Calculated properties

As measured, SrO (Fm-3m) has a static permittivity of 13.3 (273 K, dielectric measurement at 2 MHz). rocksalt SrO (space group Fm3̄m) was studied in DFT-r2SCAN, where its ⟨ε_static⟩ equals 16.2, its average polar optical phonon energy ħω_po equals 59 meV and its mean phonon frequency equals 28 meV.
Ag₂SnGeS₄ (space group Pmn2₁) was studied in DFT-r2SCAN, where its ⟨ε_static⟩ equals 14.9, its average polar optical phonon energy ħω_po equals 28 meV and its mean phonon frequency equals 21 meV.
In the lab, MgSiO3 (phase not stated) shows a static permittivity of 6 (ceramic, at 1 MHz). Within DFT-r2SCAN, high-temperature clinoenstatite (MgSiO₃) is found to have a ⟨ε_static⟩ of 6.5, an average polar optical phonon energy ħω_po of 86 meV and a mean phonon frequency of 62 meV.